compound & space group & case & functional & remark & result & observed \\
\hline
KNb$_2$PS$_2$ & P6$_3$/mmc, no. 194 & - & r2SCAN & - & formation enthalpy -1.29 eV per atom & - \\
K2SiS4 & C2/m & - & r2SCAN+rVV10 & - & mean Bader effective charge Q$_B$ of K 0.84 e; mean Bader effective charge Q$_B$ of Si 2.69 e; mean Bader effective charge Q$_B$ of S -1.09 e & - \\
Li$_2$Nb$_4$O$_{11}$ & C2/m, no. 12 & - & r2SCAN+rVV10 & - & average Bader volume per Li atom 4.0 Å³; average Bader volume per Nb atom 9.8 Å³; average Bader volume per O atom 15.9 Å³ & - \\
Y$_2$Ag$_3$Zn & Fmmm, no. 69 & - & r2SCAN & - & optical reflectivity R at 450 nm 46 %; optical reflectivity R at 550 nm 71 %; optical reflectivity R at 633 nm 76 %; optical reflectivity R at 650 nm 76 % & - \\
Y$_6$As$_2$PTe$_3$ & C2/m, no. 12 & - & r2SCAN+rVV10 & - & number of 4d electrons per yttrium atom in filled states 2.1; number of 4s electrons per arsenic atom in filled states 1.5; centroid of the occupied As 4s PDOS (E$_F$ = 0) -11.39 eV; number of 4p electrons per arsenic atom in filled states 4.0; centroid of the occupied As 4p PDOS (E$_F$ = 0) -3.30 eV; number of 3p electrons per phosphorus atom in filled states 3.9 & - \\
Nb$_4$AsP$_3$ & Pmm2, no. 25 & -4.5% (001) biaxial strain, out-of-plane dimension fixed & r2SCAN & - & lowest zone-center optical phonon frequency (negative if imaginary) 83.95 cm⁻¹ & - \\
V4W3Mo4 & I4/mmm & - & r2SCAN & - & ρλ along the worst axis 12.3 ×10⁻¹⁶ Ω m² & - \\
Hf3TiS8 & R-3m & - & r2SCAN+rVV10 and r2SCAN & - & frequency of the strongest IR mode 134 cm⁻¹; IR intensity of the most intense mode 6621 km/mol; total integrated IR intensity 9934 km/mol; highest infrared-active longitudinal optical mode frequency 345 cm⁻¹ & - \\
Li2Sr3 & P42/mnm & (101) surface, ending in Sr over Li & r2SCAN & - & outward relaxation of surface Sr atoms relative to the slab center -0.19 Å & - \\
Ni5Pt6 & P2/m & - & r2SCAN & - & N(E$_F$) including spin-orbit coupling 0.89 per eV per atom; atomisation energy per atom including spin-orbit effects 4.92 eV per atom & - \\
bcc Li(110)/cubic HfB$_{12}$(111) stack, coincidence cell 4 & - & - & r2SCAN+rVV10 & - & minimum interfacial distance 2.23 Å & - \\
cubic iron monogermanide & - & - & r2SCAN & - & DOS(E$_F$) 0.30 per eV per atom & - \\
Pt$_2$Ni$_4$AlGe$_5$ & I4/mmm, no. 139 & - & PET-OMat-S (machine-learned potential) & - & lowest zone-center optical phonon frequency (negative if imaginary) -30.71 cm⁻¹ & - \\
K$_2$AgRhCl$_6$ & P$\bar{3}$m1, no. 164 & - & r2SCAN+rVV10 & - & ab-plane hole mass 4.9 m₀; effective hole mass along the crystallographic c axis 1.7 m₀ & - \\
Mg2ZrPt3 & P4/mmm & - & r2SCAN & - & average volume per atom 16.4 A^3/atom & - \\
C₁₃H₁₃AgN₄O₃S & P1̄, triclinic & (1̄11) face, terminated by H (out of C₂H), with O (out of OH), half a plane of C₂H₂, H (out of OH), 2 C (out of C₂H) and H beneath & r2SCAN+rVV10 & - & surface energy per unit area 0.14 J m-2 & - \\
B$_5$N$_4$P & I$\bar{4}$, no. 82 & [001] axis strained by +2.4%, remaining dimensions unchanged & HSE06 & - & calculated energy band gap 4.17 eV & - \\
CaHf(AsO$_4$)$_2$ & C2/m, no. 12 & - & r2SCAN & - & elastic tensor component C$_{46}$ 10.8 GPa & - \\
Nd$_4$InSbS$_9$ & P4$_3$2$_1$2, no. 96 & - & r2SCAN+rVV10 & - & formation enthalpy -1.81 eV per atom & - \\
germanium oxide (GeO$_2$) & Pna2$_1$, no. 33 & - & r2SCAN & - & electronic contribution to the dielectric constant 2.69; lattice contribution to the static dielectric constant 2.39; refractive index (RI) 1.64; double refraction 0.011; below-gap reflectance 0.059; electronic dipole polarizability 3.97 Å³ per formula unit & GeO2 (P42/mnm): electronic permittivity 4.1 (in the basal plane); GeO2 (amorphous): refractive index 1.6; GeO2 (hexagonal, P3121): size of the birefringence 0.04 \\
CsSbS$_2$ & P2$_1$/c, no. 14 & electrons & HSE06+SOC & - & maximum PF/τ at room temperature 10 ×10¹⁰ W/(m K² s); maximum PF/τ at 600 K 18 ×10¹⁰ W/(m K² s); maximum PF/τ at 900 K 22 ×10¹⁰ W/(m K² s) & - \\
ReSi on top of AlGaN$_2$(000$\bar{1}$) & - & - & r2SCAN with HSE06 band edges & this method failed its lab check & n-type SBH 0.32 eV; p-type SBH 3.86 eV & - \\
FeV(PO$_4$)$_2$F$_2$ & P$\bar{1}$, no. 2 & for T = 600 K & r2SCAN+U & - & median phonon group velocity (heat-carrying modes, κ$_{max}$ direction) 2.9 km s⁻¹; median lifetime of heat-carrying phonons along the direction of highest thermal conductivity 2.4 ps & - \\
GdUTe$_6$ & Amm2, no. 38 & - & r2SCAN+rVV10 & - & number of 5s electrons per tellurium atom in filled states 1.8; centroid of the occupied Te 5s PDOS (E$_F$ = 0) -11.26 eV; number of 5p electrons per tellurium atom in filled states 4.2; centroid of the occupied Te 5p PDOS (E$_F$ = 0) -2.92 eV & - \\
ScPd2Ga on Ga2AsSb(001) & - & - & r2SCAN with HSE06 band edges & this method failed its lab check & n-type SBH -0.07 eV; p-type SBH 0.48 eV & - \\
RbIBr2 & R-3m & - & PET-OMAD-S+D3(BJ) (machine-learned potential) & - & bulk modulus B$_0$ 16 GPa & - \\
Li$_2$HgSiTe$_4$ & I$\bar{4}$2m, no. 121 & - & DD-r2SCANH with spin-orbit coupling & - & calculated energy band gap 1.50 eV & - \\
Hf$_2$N$_2$Te & Immm, no. 71 & - & MACE-MPA-0 (machine-learned potential) & - & average volume per atom 18.9 A^3/atom & - \\
Ti2TaV3C4 & P-3m1 & at 12 GPa & HISS & doubtful: the cell isn't fully relaxed & average volume per atom 10.8 A^3/atom & - \\
Ga$_8$As$_7$P & F$\bar{4}$3m, no. 216 & O substitutional on P & r2SCAN with HSE06 band edges & - & charge-state transition level (1+/0) referenced to the VBM 0.73 eV; charge-state transition level (1+/0) under the CBM 0.76 eV; charge-state transition level (0/1-) referenced to the VBM 1.01 eV; charge-state transition level (0/1-) under the CBM 0.48 eV & - \\
Sr2GeSe4 & P21/m & - & r2SCAN+rVV10 & - & electron density-of-states effective mass 0.91 m₀; effective density of states for electrons at room temperature 2.2e+19 cm^-3; energy separation to the next conduction band 0.21 eV; m$_h$* 0.61 m₀; density of states effective mass of holes 0.99 m₀; effective density of states in the valence band at room temperature 2.5e+19 cm^-3 & - \\
Fm-3m NaBr(100) on Fm-3m Li2Se(110), fit 2 & - & - & r2SCAN+rVV10 & - & work of interfacial separation 0.465 J m-2; minimum interfacial distance 2.79 Å; dipole-induced potential shift at the interface -1.18 eV & - \\